Calculated properties

LiTaIrAl [F$\bar{4}$3m, #216] was studied in DFT-PBEsol, where its formation enthalpy equals -0.66 eV atom⁻¹.
Ba$_2$In$_2$O$_5$ [P4/mmm, #123] was studied in HSE06 + spin-orbit coupling, where its intrinsic a-axis conductivity normalised by the relaxation time τ at 900 K equals 0.0012 ×10¹⁸ per Ω m s and its σ$_c$/τ (undoped, 900 K) equals 0.00049 ×10¹⁸ per Ω m s.
ordered Ba$_{0.375}$Sr$_{0.375}$Ca$_{0.25}$ [Immm, #71] was studied in DFT-r2SCAN, where its energy of cohesion equals 1.93 eV atom⁻¹ and its D$_{calc}$ equals 2.76 g/cm3.
Cs$_2$AcCo$_2$O$_6$ [R$\bar{3}$m, #166] was studied in r2SCAN+U, where its theoretical bandgap energy equals 0.00 eV.
Within r2SCAN+rVV10 and r2SCAN, MgCd4Te5 [I-4m2] is found to have a dominant Raman mode frequency of 59 cm^-1, a percent of the area under the Raman spectrum due to the strongest band of 24, an absolute Raman efficiency of the dominant peak of 74 ×10⁻⁹ per cm per sr, a total Raman efficiency S$_{tot}$ of 310 ×10⁻⁹ per cm per sr and a mean ε$_∞$ of 6.86.
TcCl$_2$F$_2$ [Immm, #71] was studied in r2SCAN+rVV10, where its largest magnetic moment from the spin density integrated over an atomic sphere equals 1.31 μB.
In experiments on CaTe (Fm-3m), the optical gap is 4.1 eV. rock-salt CaTe [Fm-3m] (on the r2SCAN+rVV10 structure) was studied in G0W0 from r2SCAN, plus r2SCAN's shift by spin-orbit coupling, where its theoretical bandgap energy equals 2.91 eV.
Within r2SCAN shifted to the HSE06 gap, SrCaTi2O6 [Pmc21] is found to have a refractive index n along [100] at λ = 589 nm of 2.29, a refractive index n$_b$ at 589 nm of 2.29 and a c-axis refractive index at 589 nm of 2.26.
Sr2PbTe3 [Immm] was studied in r2SCAN+rVV10, where its cell volume per atom equals 36.2 Å^3/atom.
Within r2SCAN+rVV10, Rb3Sr2US6 [C2/m] is found to have an electron effective mass of 6.70 m0.
Within DFT-r2SCAN, the (102) ordered CuGa$_{0.5}$Al$_{0.5}$S$_2$ surface [I$\bar{4}$, #82] (Cu$_2$GaAlS$_4$ termination above Cu$_2$GaAlS$_4$, from the bulk band edges) is found to have a conduction band minimum below the vacuum level of 3.75 eV.
R$\bar{3}$m Bi$_2$Te$_3$ (0001) covered by Fm$\bar{3}$m Pb (111) was studied in r2SCAN+rVV10 (remark: this method failed a lab check: work of separation), where its work of separation equals 0.409 J m-2.